Formula; Symmetry; Functional; Volume at 300 K [Å³/atom]; Density at 300 K [g/cm³]; Static bulk modulus [GPa]; Bulk modulus at 0 K [GPa]; Bulk modulus at 300 K [GPa]; Heat capacity at constant pressure at 300 K [J/(mol K)]; measured
ordered ZnSe0.25S0.75; P-43m, cubic; r²SCAN; 20.52; 4.42; 75; 74; 73; 46.0; -
ordered WSe0.5S1.5; P-6m2, hexagonal; r²SCAN+rVV10; 18.86; 7.96; 41; 39; 38; 65.1; -
melilite-type Ba2MgGe2O7; -; r²SCAN; 16.49; 4.67; 81; 79; 78; 233; -
Sc2SeS2; Immm, orthorhombic; r²SCAN; 23.07; 3.35; 58; 57; 57; 115.0; -
Ag3Ga2AlSe6; I-4, tetragonal; r²SCAN; 24.95; 5.34; 58; 57; 56; 284; -
zirconium dodecaboride (ZrB12); Fm-3m, cubic; r²SCAN; 7.88; 3.58; 239; 231; 229; 169; volume = 7.82 Å³/atom (293 K, diffraction), density = 3.63 g/cm³ (D2f (UB12 type), X-ray density), bulk modulus = 234 GPa (from elastic constants measured at low temperature), heat capacity = 116 J/(mol K) (UB12 type)
bismuth indate (BiInO3); Pnma, orthorhombic; r²SCAN; 13.87; 8.90; 148; 145; 142; 106.5; volume = 13.99 Å³/atom (diffraction)
ditungsten nitride (W2N); P63/mmc, hexagonal; r²SCAN; 12.19; 17.33; 372; 367; 364; 63.9; W2N (cubic, Fm-3m): density = 17.8 g/cm³ (298 K)
Ca2YW2O8(AsO4); I41/a, tetragonal; r²SCAN; 12.65; 5.86; 110; 107; 103; 338; volume = 12.41 Å³/atom (293 K, diffraction), density = 5.95 g/cm³ (paraniite-(Y), single crystal, calculated from X-ray cell)
α-trisilicon tetranitride (Si3N4); -; r²SCAN; 10.52; 3.16; 240; 235; 235; 91.7; volume = 10.49 Å³/atom (diffraction), density = 3.2 g/cm³ (α, ceramic, hot pressed), bulk modulus = 228.5 GPa (α), heat capacity = 100 J/(mol K) (α)
HfNi2Si2; I4/mmm; r²SCAN; 13.49; 8.67; 189; 185; 182; 112.0; -
K2NiF4-type Ba2ZrO4; -; r²SCAN; 17.15; 5.95; 116; 114; 111; 152.6; volume = 17.16 Å³/atom (diffraction)
ordered W0.75Mo0.25Se2; P-6m2, hexagonal; r²SCAN+rVV10; 20.82; 8.50; 39; 38; 36; 69.3; -
Sr2MnGe2O7; P-421m, tetragonal; r²SCAN+U; 15.48; 4.36; 80; 78; 76; 238; -
Ti3Sn; Cmcm; r²SCAN; 18.24; 5.97; 110; 108; 105; 96.8; Ti3Sn (P63/mmc): density = 6 g/cm³
Y3ScO6; Ia-3, cubic; r²SCAN; 14.29; 4.74; 154; 150; 148; 202; -